DFT results

According to r2SCAN, cubic Pm2O3 has a static relative permittivity of 14.1.

According to r2SCAN, ordered Cd0.2Zn0.8S (P3m1) has a static relative permittivity of 8.6.

At the r2SCAN level, Ag2TeO3 (P2_1/c) shows a static relative permittivity of 11.8.

According to r²SCAN+U and HSE06, Mn(HSO4)2 (P21/c) has a static relative permittivity of 5.2.

At the PBEsol level, ZnMg2BeS4 (P-42m) shows a static relative permittivity of 7.7.

At the r2SCAN level, SnKSeS2 (P1) shows a static relative permittivity of 11.1.

According to r²SCAN and r²SCAN+rVV10, Re3Cs3S4I4 (Fm-3m) has a static relative permittivity of 5.9.

At the r2SCAN level, V2InYO8 (I-4m2) shows a static relative permittivity of 14.1.

At the r²SCAN and r²SCAN+rVV10 level, AlSiTe3 (P-31m) shows a static relative permittivity of 13.3.

According to N12, Ba2H2BrCl3 (Pm) has a static relative permittivity of 8.9.

As measured, Nb2CaBa3O9 (P-3m1) has a static permittivity of 43 (powder, microwave dielectric measurement). According to r2SCAN, 1:2 ordered perovskite Nb2CaBa3O9 has a static relative permittivity of 80.2.

At the r²SCAN+U and HSE06 level, MoZr2Ba3O9 (C2/m) shows a static relative permittivity of 36.6.